DFT-r2SCAN predicts that monoclinic hafnium tungsten nitride (Hf3WN6) (P21/c) (spin polarisation off) has a calculated band gap of 0.00 eV.
DFT-HSE06 predicts that orthorhombic magnesium nickel oxide (MgNi2O4) (Pbcm) has a calculated band gap of 1.43 eV.
DD-r²SCANH predicts that C4H8N2O2Se (P-1) has a calculated band gap of 4.88 eV.
DFT-HSE06 predicts that rhombohedral LaAlO3 (+0.8% uniaxial deformation along [0001]) has a calculated band gap of 5.30 eV. Experimentally, unstrained LaAlO3 (R-3c) has a band gap of 5.6 eV (single crystal, optical measurement).
r²SCAN+U gives Na4Mn3Sb2O10 (P-1) a calculated band gap of 1.48 eV.
r²SCAN+rVV10 predicts that tetragonal NaLiPo (P4/nmm) has a calculated band gap of 1.88 eV.
HISS gives rhombohedral Mn-Pt-Fe compound Mn3Pt2Fe3 (R-3m) (P = 1.5 GPa) (remark: not the ground state) a calculated band gap of 0.00 eV.
OFR2 predicts that Ag4InGa (Cmcm) has a calculated band gap of 0.00 eV.
HSE06@PBE gives triclinic SnGeSi2O8 (P1) a calculated band gap of 5.40 eV.
LAK gives trigonal PbZn3SSe3 (P3m1) (in the unit cell of CdZn3SSe3) a calculated band gap of 1.44 eV.
DFT (LDA) gives monoclinic neptunium silicide (NpSi2) (C2/c) (+3.6% uniaxial deformation along [010]) a calculated band gap of 0.00 eV.
DFT-HSE06 predicts that alpha-Ti (P63/mmc) (-2% uniaxial strain along [0001]) has a calculated band gap of 0.00 eV. Experimentally, unstrained Ti (P63/mmc) has a band gap of 0 eV (a metal, no gap).
r²SCAN+rVV10 gives orthorhombic cesium lithium cadmium antimonide (Cs2LiCdSb2) (Ibam) a calculated band gap of 0.00 eV.
MS2 gives MoRu2Co (P4/mmm) (on the lattice of TaRu2Co) a calculated band gap of 0.00 eV.
DFT-HSE06 gives monoclinic thallium lanthanum yttrium selenide (Tl3LaY2Se6) (C2/m) a calculated band gap of 1.87 eV.
DFT-HSE06 predicts that tetragonal Cd-Y-Sn compound CdYSn2 (P4/mmm) has a calculated band gap of 0.00 eV.